{"formula": "barentsite (Na7Al(CO3)2(HCO3)2F4)", "xc": "r2SCAN", "highest longitudinal-optic (LO) polar mode frequency [1/cm]": 2727}
{"formula": "Ta6Mo5Pt", "sg": "Immm", "xc": "r2SCAN", "C_abs/V of a small sphere in water (400–700 nm) [μm²/μm³]": 11, "C_abs/V of a small sphere in water (700–1350 nm) [μm²/μm³]": 3.7}
{"formula": "triclinic C17H14CuN3S", "sg": "No. 2", "xc": "r2SCAN+rVV10", "elastic constant C45 [GPa]": 1.6, "elastic constant C46 [GPa]": -0.2, "elastic constant C56 [GPa]": 0.9}
{"formula": "EuAlTeO6", "sg": "P312", "xc": "r2SCAN", "Eu 5d orbital occupancy per atom": 1.0, "centre of gravity of the occupied Eu 5d states with respect to the top of the valence band [eV]": -2.92, "Eu 4f orbital occupancy per atom": 6.2, "centre of gravity of the occupied Eu 4f states with respect to the top of the valence band [eV]": -0.91, "Al 3p orbital occupancy per atom": 0.6, "centre of gravity of the occupied Al 3p states with respect to the top of the valence band [eV]": -3.65}
{"formula": "tetragonal BaSe3", "sg": "No. 99", "xc": "HSE06", "theoretical energy gap [eV]": 0.00, "measured": "BaSe3 (P-421m): band gap 1.6 eV (powder, optical absorption edge)"}
{"formula": "triclinic Rb2Pb4O7", "sg": "No. 2", "xc": "r2SCAN shifted to the HSE06 gap", "zero-frequency electronic refractive index": 2.12, "electronic contribution to the dielectric constant": 4.50, "optical constant n at 589 nm": 2.31, "static electronic birefringence": 0.065, "Δn(589 nm)": 0.137, "direct optical absorption onset E_onset at 1 μm⁻¹ [eV]": 2.05}
{"formula": "orthorhombic PtI2Cl2", "sg": "No. 65", "xc": "r2SCAN+rVV10 shifted to the HSE06 gap", "theoretical onset–gap separation (E_onset − E_gap) [eV]": 0.33, "direct optical absorption onset E_onset at 10 μm⁻¹ [eV]": 2.13, "absorption coefficient at 589 nm from direct transitions [per μm]": 9.0, "theoretical maximum power conversion efficiency of a 0.5 μm thick solar cell from direct absorption [%]": 22.1}
{"formula": "Y3Fe5O12 garnet", "xc": "HSE06", "theoretical minimum direct band gap [eV]": 3.35, "measured": "band gap 2.8 eV"}